Experiment gives H24PdN8Cl2 (P21/c, 70 atoms per cell, 123 K, diffraction) a volume of the conventional unit cell of 668.9 Å³.